First-principles data

A15 Mo₃Pt in Pm3̄n, no. 223, at 5 GPa by EAM (force field) → average volume per atom 16 A^3/atom; vs experimental value: Mo3Pt (Pm-3n) at ambient pressure: volume = 15.50 Å³/atom (diffraction)
Fe2I5Br in P1 by r²SCAN+U+rVV10 → ΔE to next VB (same spin) 0.02 eV
hexagonal Ga₄SiC₄ in P6₃mc, no. 186 by SevenNet-l3i5 (machine-learned potential) → elastic stiffness constant C44 75.32 GPa, Hill-averaged Poisson ratio 0.260, polycrystalline longitudinal sound velocity 6.994 km/s, polycrystalline shear wave velocity 3.984 km/s, θD from the mean sound velocity 574.8 K
zinc-blende GaN in F-43m, N 1s core level, reference: TiN, in space group 225 by r²SCAN → core-level binding energy referenced to the VBM 395.70 eV, binding energy shift ΔEB -1.47 eV, initial-state contribution to the binding energy shift -2.35 eV, final-state contribution to the core-level shift 0.88 eV
CsCuCoBr5 in P-1 by r²SCAN+U+rVV10 → μ0M 0.099 T
tetragonal CuHg₂AlSe₄ in I4̄2m, no. 121 by r²SCAN → theoretical bandgap 0.2 eV
orthorhombic La₂Ir₂Al in Immm, no. 71 by r²SCAN → principal EFG component Vzz at the La site -9.11 ×10²¹ V/m², asymmetry parameter of the electric field gradient at La 0.80, absolute value of eQV_zz/h at the lanthanum nucleus 45.4 MHz, highest La NQR frequency 9.06 MHz, principal EFG component Vzz at the Al site 4.03 ×10²¹ V/m², asymmetry parameter of the electric field gradient at Al 0.41
monoclinic Ag₂CdSnTe₃S in Cm, no. 8 by r²SCAN+rVV10 → theoretical Kane energy at the minimum direct band gap 1.54 eV
triclinic Ba₂V₃HP₆O₂₂ in P1̄, no. 2 by r²SCAN+U → hole effective mass along a 6.0 mₑ
(101̄) monoclinic YAgSn₂Se₄ surface in P2/m, no. 10, terminated by half a layer of AgSnSe₂ over YSnSe₂, from the bulk band edges by r²SCAN+rVV10 → valence band maximum below the vacuum level 4.8 eV
tetragonal BaPd₂Sb₂ in P4/nmm, no. 129 by r²SCAN → product of resistivity and electron mean free path along the least favourable axis 70.0 ×10⁻¹⁶ Ω m²
orthorhombic Bi₃GaS₆ in Cmc2₁, no. 36, S_Bi, site 8b at 0.19 0.4 0.07, in the growth that favours it most by r²SCAN+rVV10 with HSE06 band edges (remark: further charges may be stable) → formation energy with the Fermi level at midgap 0.84 eV
(101̄0) hexagonal Hf₂GaN surface in P6₃/mmc, no. 194, 8.3 Å film by rev-vdW-DF2 → density of states within about 0.2 eV of the Fermi energy 0.530 states/eV per atom
hexagonal zinc oxide (101̄0) deposited on monoclinic zinc metasilicate (110) by r²SCAN+rVV10 with HSE06 band edges → valence-band edge of ZnO above that of ZnSiO₃ 1.40 eV, conduction-band edge of ZnO above that of ZnSiO₃ -1.63 eV
delafossite AgAlO2 in R-3m by PET-MAD-S 1.6 (machine-learned potential) → average volume per atom 11 A^3/atom; vs experimental value: AgAlO2 (P63/mmc): volume = 11.09 Å³/atom (diffraction)
tetragonal Fe₄Pt in I4/m, no. 87 by r²SCAN → DOS at the Fermi level 0.53 per eV per atom
Ag2SnSiTe4 in Fmm2, electrons by HSE06+SOC → thermopower at 600 K for a doping level of 1e+18 cm⁻³ -401 μV K⁻¹, thermopower at 600 K for a doping level of 1e+19 cm⁻³ -215 μV K⁻¹, thermopower at 600 K for a doping level of 1e+20 cm⁻³ -104 μV K⁻¹
ThCr2Si2-type SrCo₂Si₂ by r²SCAN → net magnetization 0.0 Bohr magnetons per atom
monoclinic Sr₂UCu₂S₅ in C2/m, no. 12, +4.5% shear strain between [001] and [010] by r²SCAN → maximum atom-resolved spin moment 2.121 μ_B, E_strained − E_unstrained 3.889 meV per atom, shear stress 1.234 GPa
trigonal PuMg₂Sb₂ in P3̄m1, no. 164 by r²SCAN+rVV10 → nearest-neighbour bond length d(Mg–Sb) 2.83 Å, nearest-neighbour bond length d(Pu–Sb) 3.25 Å
tetragonal Sr₄As₂O in I4/mmm, no. 139 by r²SCAN+rVV10 → specific heat at constant volume at 298 K 0.320 J/(g K)
tetragonal AgFe₂GaTe₄ in I4̄2m, no. 121, at 300 K by r²SCAN+rVV10 → frequency below which phonons contribute 50% of κL in 100 nm grains 38 1/cm, frequency below which phonons contribute 90% of κL in 100 nm grains 98 1/cm
orthorhombic SnGeSi₂O₈ in Immm, no. 71 by r²SCAN → formation enthalpy -2.3 eV/atom
hexagonal Ca₃C₃Se in P6̄m2, no. 187 by r²SCAN (remark: signs depend on the cell's orientation) → Pockels tensor component r22 1.46 pm/V
monoclinic K₃BaPu₂O₉ in Cm, no. 8 by r²SCAN → μ0M 0.046 T
α-quartz SiO₂, Fᵢ by HSE (remark: F_i can rearrange into a lower defect) → (0/-) charge transition level above the VBM 2.05 eV, (0/-) charge transition level below the CBM 5.74 eV
La3Ti on amorphous HfSiO4 by r²SCAN with HSE06 band edges (remark: a learned potential made the glass; doubtful) → Schottky barrier to the valence band 5.128 eV
monoclinic Na₂HgBr₃Cl in Cm, no. 8 by HSE → electron effective mass m* 0.41 mₑ
m-ZrO₂, (Mg_Zr + Sc_Zr) complex by HSE (remark: the host may rearrange around Mg_Zr–Sc_Zr(0); the host may rearrange around Mg_Zr(+2); the host may rearrange around Sc_Zr(+1)) → pairing energy (Fermi level at the host's own trapped hole's level, isolated defects minus complex) 0.16 eV
CuAu-I-type MnPd, at 600 K by r²SCAN (remark: metallic, and in good metals electrons carry most of the heat; by PBEsol, their part is 61 W/(m K) at 300 K; the lattice part leaves out scattering by electrons, so may be too high) → κL 6.0 W/(m·K), isotope-pure lattice thermal conductivity (LTC) 6.1 W/(m·K), lattice contribution to the thermal conductivity with 100 nm grains 5.0 W/(m·K), phononic thermal diffusivity 2.1 mm²/s, volumetric heat capacity at constant volume 2.78 MJ/(m³ K), specific-heat-weighted anharmonic phonon linewidth in percent of frequency 1.8
ZnGeSe2 in R3m by rev-vdW-DF2 → theoretical minimum direct band gap 1.141 eV
cubic Sc2O3 in Ia-3, N on O's site next to a vacancy of O by HSE → net magnetic moment of the defect with charge +4 1 μ_B, net magnetic moment of the defect with charge +2 1 μ_B, net magnetic moment of the defect with charge +1 0 μ_B, net magnetic moment of the defect with charge 0 1 μ_B, net magnetic moment of the defect with charge -1 0 μ_B